Compound; Space group; Case; Method; Result; observed
SrLaAsS; R3m; +1.8% shear strain between [11-20] and [0001]; r2SCAN meta-GGA; "lowest zone-center optical phonon frequency (negative if imaginary) 92.97 cm^-1; average ε_∞ 7.526; static refractive index n(0) averaged over directions 2.743"; -
ordered GaP0.2As0.8; I-4m2; -; r2SCAN meta-GGA; lowest zone-center optical phonon frequency (negative if imaginary) 65.00 cm^-1; -
Ti3Ir; Cmcm; -; DFT (PBEsol); "lowest zone-center optical phonon frequency (negative if imaginary) 118.1 cm^-1; e-ph coupling constant 0.474; electron mean free path (EMFP) at 300 K 4.440 nm"; Ti3Ir (Pm-3n): electron–phonon coupling constant 0.65 (polycrystal, by McMillan's formula, inverted McMillan formula from Tc and the Debye temperature)
Li2SrO2; P-3m1; -; DFT (PBEsol); "lowest zone-center optical phonon frequency (negative if imaginary) 194.1 cm^-1; average ε_∞ 3.471; static refractive index n(0) averaged over directions 1.863; birefringence Δn (n_e − n_o) -0.036"; -
LiPd5As; P4/mmm; -; PET-OMat-S (machine-learned potential); lowest zone-center optical phonon frequency (negative if imaginary) 77.49 cm^-1; -
TiNi2As2; P-3m1; -; PET-OMat-S (machine-learned potential); lowest zone-center optical phonon frequency (negative if imaginary) 103.7 cm^-1; -
MnAu3Cd; P21/m; -; SevenNet-0 (machine-learned potential); lowest zone-center optical phonon frequency (negative if imaginary) 33.86 cm^-1; -
ordered InAs0.6Sb0.4; R3m; -; PET-OMAD-S (machine-learned potential); "lowest zone-center optical phonon frequency (negative if imaginary) 24.88 cm^-1; orientation-averaged phonon thermal conductivity at 300 K 8.205 W/(m·K); basal-plane (⊥ c) lattice thermal conductivity at T = 300 K 8.598 W/(m·K); lattice thermal conductivity in the c direction at 300 K 7.420 W/(m·K); κ_l,avg (300 K, no isotope scattering) 8.228 W/(m·K)"; -
Cs2Ba2AsSb; P4mm; -; DFT (PBEsol); lowest zone-center optical phonon frequency (negative if imaginary) 18.87 cm^-1; -
CdAl2SnO6; P-3m1; -; rVV10; lowest zone-center optical phonon frequency (negative if imaginary) 57.88 cm^-1; -
ScGeSbTe4; R3m; +3% biaxial strain parallel to (0001), zero out-of-plane strain; r²SCAN+rVV10; lowest zone-center optical phonon frequency (negative if imaginary) 28.60 cm^-1; -
Ge3Si2C; P3m1; -1% (10-10) biaxial strain; GFN1-xTB (tight binding); lowest zone-center optical phonon frequency (negative if imaginary) 54.73 cm^-1; -